{"formula": "Sc4Fe", "sg": "I4/m", "case": "+1.5% uniaxial strain along [001]", "xc": "PET-OMat-S (machine-learned potential)", "energy relative to the unstrained cell [meV/atom]": 1.312, "uniaxial stress, positive in tension [GPa]": 1.375}
{"formula": "Hf2Al3Si2", "sg": "C2/m", "xc": "r2SCAN", "volume [Å³ per atom]": 16.3}
{"formula": "AgMg(110) in contact with Ti-terminated Ti2AlC(0001)", "xc": "r²SCAN+rVV10", "work of separation [J/m²]": 3.05, "work of adhesion (at most twice the metal's surface energy) [J/m²]": 2.18, "contact angle [degrees]": 0, "spacing [Å]": 2.50}
{"formula": "Zr2TaFe", "sg": "P4mm", "xc": "r2SCAN", "Curie Weiss temperature [K]": 589}
{"formula": "C10H6N2S2", "sg": "C2/c", "xc": "r²SCAN+rVV10", "formation energy [eV per atom]": 0.09}
{"formula": "MoP", "sg": "P-6m2", "case": "+0.5% (0001) biaxial strain", "xc": "PET-OMAD-S (machine-learned potential)", "volume [Å³ per atom]": 14.2, "experimental value": "unstrained MoP (P-6m2): volume 14.35 Å³/atom (diffraction)"}
{"formula": "Pd3V2S8", "sg": "P-3m1", "case": "holes", "xc": "r²SCAN + spin-orbit coupling", "remark": "The undoped crystal's own electrons and holes change the coefficient by 10 μV/K or more up to 10¹⁹ per cm³ at 900 K, and the second set's often at heavier doping and lower temperature too. Those values hang on the gap, and on giving electrons and holes the same relaxation time. r2SCAN usually makes a gap too narrow. HSE06 gives these bands a gap of 1.71 eV", "highest power factor over relaxation time (300 K) [×10¹⁰ W/(m K² s)]": 15, "highest power factor over relaxation time (600 K) [×10¹⁰ W/(m K² s)]": 29, "highest power factor over relaxation time (900 K) [×10¹⁰ W/(m K² s)]": 36}
{"formula": "Ni2Ge", "sg": "P21/m", "xc": "r2SCAN", "field gradient Vzz (Ge) [×10²¹ V/m²]": -6.19, "field gradient's asymmetry (Ge)": 0.12, "quadrupole coupling size (Ge) [MHz]": 29.4, "highest NQR line (Ge) [MHz]": 4.89}